In2Zn3S6 (P3m1, No. 156) was studied in r²SCAN, where its r2SCAN band gap before spin-orbit correction equals 0.33 eV. As measured, it has an optical gap of 2.74 eV (extrapolated as for an indirect gap, at room temperature, by diffuse reflectance, on a powder).

Au2Ba2SbAs (P-6m2, No. 187) was studied in r2SCAN+rVV10, where its electronic density of states at the Fermi level N(EF) equals 0.057 per eV per atom.

Within r2SCAN+rVV10, Ce2NSBr2 (Pmc21, No. 26) is found to have a principal EFG component Vzz at the N site of -1.17 ×10²¹ V/m², an EFG asymmetry parameter η at the N site of 1, an absolute value of the nuclear quadrupole coupling constant of nitrogen of 0.576 MHz, a highest zero-field quadrupole resonance frequency of the N nuclei of 0.576 MHz, a principal EFG component Vzz at the S site of 1.29 ×10²¹ V/m² and an EFG asymmetry parameter η at the S site of 0.35.

Within r²SCAN, Mo2GdRbO8 (P-3m1, No. 164) is found to have an absolute value of the nuclear quadrupole coupling constant of gadolinium of 309 MHz, a highest zero-field quadrupole resonance frequency of the Gd nuclei of 155 MHz, a principal EFG component Vzz at the Mo site of 1.06 ×10²¹ V/m², an EFG asymmetry parameter η at the Mo site of 0.00, an absolute value of the nuclear quadrupole coupling constant of molybdenum of 0.563 MHz and a highest zero-field quadrupole resonance frequency of the Mo nuclei of 0.169 MHz.

TiCrLaCaO6 (Pc, No. 7) was studied in r2SCAN+U, where its B0 equals 191 GPa.

LaMgSi (I41md) was studied in r²SCAN, where its frequency of the lowest Γ-point optical mode (negative values denote imaginary frequencies) equals 76.91 cm^-1.

Mo2Ho2C3 (C2/m, No. 12) was studied in r2SCAN with spin–orbit coupling (remark: The undoped crystal's own electrons and holes change the coefficient by 10 μV/K or more up to 10²¹ per cm³ at 300 K, up to 10²¹ at 600 K and up to 10²¹ at 900 K, and the second set's often at heavier doping and lower temperature too. Those values, of which some even have their sign reversed, hang on the overlap, and on giving electrons and holes the same relaxation time. r2SCAN can close a real gap), where its 300 K thermoelectric power (TEP) without doping equals -10 μV K⁻¹, its 600 K thermoelectric power (TEP) without doping equals -15 μV K⁻¹ and its 900 K thermoelectric power (TEP) without doping equals -15 μV K⁻¹.

Rh2FeTa (P4/mmm, No. 123) was studied in r²SCAN, where its G equals 109 GPa, its modulus of elasticity equals 285 GPa, its Poisson's ratio equals 0.30, its ρ_calc equals 12.9 g/cm3, its K equals 242 GPa and its universal anisotropy equals 0.43.

Within r²SCAN, SrRuSi3 (I4mm) is found to have a principal EFG component Vzz at the Sr site of 2.24 ×10²¹ V/m², an EFG asymmetry parameter η at the Sr site of 0.00, an absolute value of the nuclear quadrupole coupling constant of strontium of 16.5 MHz, a highest zero-field quadrupole resonance frequency of the Sr nuclei of 2.75 MHz, a principal EFG component Vzz at the Ru site of -1.76 ×10²¹ V/m² and an EFG asymmetry parameter η at the Ru site of 0.00.

Au2PdMg (I-4m2, No. 119) was studied in r²SCAN, where its imaginary part of the interband dielectric function at 3 eV equals 9.3 and its imaginary part of the interband dielectric function at 5 eV equals 4.9.

Within r²SCAN, InTaRu2 (P4/mmm, No. 123) is found to have a real dielectric function ε1(633 nm) of 26 and an optical dielectric constant (imaginary part, 633 nm) of 22.

Within r²SCAN, PtSi2 (Pnnm, No. 58) is found to have a dω_max/dP of 4.2 cm-1/GPa, a Grüneisen parameter γi of the highest-wavenumber mode of 1.42, a γ_min for phonon modes with ω ≥ 50 cm-1 of -1.0 and a volumetric elastic modulus of 154 GPa.

Within r2SCAN+rVV10, KH2At (P21/m, No. 11) (remark: The exfoliation energy lies outside the usual range, so it may be wrong) is found to have a monolayer electron affinity χ of 1.48 eV, a layer thickness between outermost atomic planes of 9.25 angstrom, a bulk layer spacing d of 9.40 angstrom and a minimum interlayer atom–atom distance of 2.48 angstrom.

C12H8N2O6S (Pmn21, No. 31) was studied in r2SCAN+rVV10, where its enthalpy of formation equals -0.15 eV per atom.

Holes in PdB2O4 (I-42d, No. 122) was studied in r2SCAN with spin–orbit coupling (remark: The undoped crystal's own electrons and holes change the coefficient by 10 μV/K or more up to 10¹⁹ per cm³ at 900 K, and the second set's often at heavier doping and lower temperature too. Those values hang on the gap, and on giving electrons and holes the same relaxation time. r2SCAN usually makes a gap too narrow. HSE06 gives these bands a gap of 2.92 eV; The holes are so heavy that they may hop rather than move in bands, which the calculation assumes), where its Seebeck coefficient S at T = 600 K and doping concentration 1e+18 cm⁻³ equals 748 μV K⁻¹, its Seebeck coefficient S at T = 600 K and doping concentration 1e+19 cm⁻³ equals 549 μV K⁻¹, its Seebeck coefficient S at T = 600 K and doping concentration 1e+20 cm⁻³ equals 351 μV K⁻¹ and its Seebeck coefficient S at T = 600 K and doping concentration 1e+21 cm⁻³ equals 152 μV K⁻¹.

InRhCoHf (F-43m, No. 216) was studied in r²SCAN, where its bandgap calculated with spin–orbit coupling (SOC) equals 0.00 eV.

SrSiF6 (Fm-3m, No. 225) was studied in r²SCAN, where its B0 equals 58 GPa.

CsMnSe2O8 (C2/m, No. 12) was studied in r2SCAN with spin–orbit coupling, where its Mn orbital moment for magnetization along [1 0 0.32] equals -0.028 μ_B.

Within r²SCAN, LuNa3F6 (R3, No. 146) is found to have an epitaxial strain on GaN(0001) at the optimal symmetry-conserving lattice match of 3.4 %, a minimum coincidence cell area A_min on GaN(0001) for misfit up to 2% of 114 Å², a misfit strain ε on the GaN(0001) substrate (optimal simple match with symmetry preserved) of 3.4 % and an ε_misfit on GaN(0001) (best simple lattice match) of 3.4 %.

Zr5P2Se4 (R-3m) was studied in r2SCAN+rVV10, where its ρλ figure of merit along the worst transport axis equals 189 ×10⁻¹⁶ Ω m².

ZnTi2N (P63/mmc, No. 194) ((0001) biaxial strain, ε = -1%) was studied in vdW-DF-cx, where its density of states within about 0.2 eV of the Fermi energy equals 0.588 states/eV per atom.

Within r²SCAN, SnPb4Se5 (C2/m, No. 12) (remark: without LO-TO splitting) is found to have a highest optical phonon frequency at Γ of 136 cm^-1. Experiment gives Pb0.8Sn0.2Se (alloy, Fm-3m) a highest zone-centre phonon of 49 cm⁻¹ (film, 300 K, infrared reflectance).

ordered Mg0.6Cd0.4Se (I-4m2, No. 119) was studied in PET-MAD-S 1.6 (machine-learned potential), where its frequency of the lowest Γ-point optical mode (negative values denote imaginary frequencies) equals 40.09 cm^-1.

SnMn2 (P-62m, No. 189) was studied in SCAN+rVV10, where its magnetic moment equals 2.28 μ_B/atom. Experiment gives SnMn2 (P63/mmc) a saturation moment per atom of 0.9 μB.